First-principles data

Formula	Symmetry	System	Method	Computed band gap [eV]	observed
orthorhombic K2TeS2	Cmc21, #36	-	HSE	1.75	-
tetragonal intermetallic TaNbMo	I4mm, #107	on the lattice of TaWMo	GGA-PBEsol	0.00	-
monoclinic BiBeHBO4(OH)	Cc, #9	-	HSE	5.40	-
cubic Rb2Te (rubidium telluride)	Fm-3m, #225	on the lattice of K2Te	PBE0	3.66	unstrained Rb2Te (phase not stated): band gap = 3.3 eV
monoclinic Cu3In2GaO6 (copper indium gallium oxide)	C2/m, #12	-	B3LYP	2.26	-
SnGeTe2	Cm	(010) surface, 8.6 Å film	HSE	0.81	-
triclinic NaI·2H2O	P-1, #2	-	HSE	4.94	-
β-strontium cyanamide	R-3m, #166	-	HSE06@PBE	4.40	-
tetragonal RbKF2 (rubidium potassium fluoride)	P4/mmm, #123	-	HSE06@PBE	7.85	-
tetragonal intermetallic TiRuAl	I4mm, #107	-	r²SCAN	0.00	-
tetragonal InNbO3 (indium niobium oxide)	I41md, #109	-	HSE	0.43	-
antiperovskite La3InN	Pm-3m, #221	-	RPBE	0.00	-
rhombohedral Sb2S3 (antimony trisulfide)	R-3m, #166	-	HSE	0.79	Sb2S3 (Pnma): band gap = 1.62 eV
cubic Al4SbP3	P-43m, #215	-	HSE	1.16	-
monoclinic K2MnVO4 (potassium manganese vanadium oxide)	Pc, #7	-	r2SCAN+U	1.24	-
monoclinic RbLu2ScO5 (rubidium lutetium scandium oxide)	C2/m, #12	-	G0W0 with spin-orbit coupling	5.40	-
monoclinic RbLuSn2O6 (rubidium lutetium tin oxide)	C2/m, #12	-	DD-r2SCANH with spin-orbit coupling	5.82	-
antifluorite magnesium germanide	Fm-3m, #225	on the lattice of Mg2Si	HSE	0.51	unstrained Mg2Ge (Fm-3m): band gap = 0.54 eV (polycrystal)
tetragonal potassium borohydride	-	-	HSE	7.40	-
trigonal SnI2 (tin(II) iodide)	P-3m1, #164	-	HSE	2.33	SnI2 (C2/m): band gap = 2.4 eV
CaCN2	R-3m	+4.5% uniaxial strain along [0001], other dimensions held	HSE06@PBE	4.95	-
B19 MoPt	-	-	TPSS	0.00	-
cubic HfPtSi (hafnium platinum silicide)	F-43m, #216	-0.75% biaxial strain in the (111) plane	GGA-PBEsol	1.27	-
hexagonal AcCl3 (actinium chloride)	P63/m, #176	-	HSE	6.36	-